Crystal; Space group; Case; Functional; Remark; Result; measured
rhombohedral Ca2Hf7O16; No. 148; vanadium substitutional on Hf, 3a (0, 0, 0); r2SCAN with HSE06 band edges; further charges may be stable; "unpaired-electron count n_unp at a net charge of +1 0.00; unpaired-electron count n_unp at a net charge of 0 1; unpaired-electron count n_unp at a net charge of -1 2; unpaired-electron count n_unp at a net charge of -2 3"; -
monoclinic V5S8; No. 12; S 2p XPS peak, reference: 2H-TaS2, in space group 194; r2SCAN meta-GGA; -; "BE relative to the VBM 161.19 eV; BE shift 0.38 eV; core-level shift in the initial-state approximation 0.35 eV; final-state relaxation component of ΔBE 0.03 eV"; -
monoclinic C13H7Cl2F4Hg2NO2; No. 4; -; r2SCAN+rVV10; -; "fluorine 2p occupation number per atom 5.2; band center ε_2p − E_VBM of occupied F states -5.94 eV"; -
orthorhombic La6PdAg5; No. 65; -; r2SCAN meta-GGA; -; bulk modulus B0 57 GPa; -
tetragonal Cu2MnHfS4; No. 121; -; r2SCAN meta-GGA; -; "in-plane (ab) hole effective mass 2.3 m₀; c-axis hole effective mass 4.0 m₀"; -
tetragonal BaRh2Ge2; No. 139; -; HSE06 with spin–orbit coupling; -; "σ/τ (undoped, 300 K) 230 ×10¹⁸ per Ω m s; σ/τ (undoped, 600 K) 230 ×10¹⁸ per Ω m s; σ/τ (undoped, 900 K) 230 ×10¹⁸ per Ω m s"; -
orthorhombic Ba3Al2Sn2; No. 71; -; r2SCAN meta-GGA; -; "Al–Al nearest-neighbor distance 2.55 angstrom; minimum aluminum–tin bond distance d_min 2.77 angstrom; minimum barium–aluminum bond distance d_min 3.63 angstrom"; -
orthorhombic C12H8N2O6S; No. 31; -; r2SCAN+rVV10 shifted to the HSE06 gap; -; "index of refraction for a-polarized light (589 nm) 1.88; RI at 589 nm (along b) 1.94; nc(589 nm) 1.86"; -
BaLa2Te3; P-3m1; -; r2SCAN meta-GGA; -; median phonon energy weighted by contribution to the resistivity at 77 K 8.8 meV; -
β-In0.25Al0.75GaO3/β-Ga1.75Al0.25O3 heterostructure on a (001) β-In0.25Al0.75GaO3 substrate; -; -; a dielectric-dependent hybrid with spin–orbit coupling; this method failed a lab check: barrier for holes; Ev(β-In0.25Al0.75GaO3) - Ev(β-Ga1.75Al0.25O3) -0.011 eV; -
BaVAsO6; P312; -; HSE06 hybrid DFT; -; computed minimum direct band gap 2.928 eV; -
tetragonal AgZnPO4; No. 82; +1.6% biaxial strain parallel to (001); PBEsol+U; -; volume 14.1 Å3/atom; unstrained AgZnPO4 (P21/c): volume 14.08 Å³/atom (296 K, diffraction)
orthorhombic CaV4O11; No. 63; -; r2SCAN meta-GGA; -; clamped-ion permittivity ε∞ computed with the r2SCAN functional 3.70; -
Ba3V2S8; R-3m; electrons; HSE06 with spin–orbit coupling; -; "S (300 K, doping 1e+18 cm⁻³) -683 μV/K; S (300 K, doping 1e+19 cm⁻³) -485 μV/K; S (300 K, doping 1e+20 cm⁻³) -288 μV/K; S (300 K, doping 1e+21 cm⁻³) -100 μV/K"; -
rhombohedral La2PdCuO6; No. 148; +1% biaxial strain parallel to (0001); mBEEF; -; volume 12.4 Å3/atom; -
BaZn2GeAs; I4mm; -; HSE06 hybrid DFT; -; volume 22.6 Å3/atom; -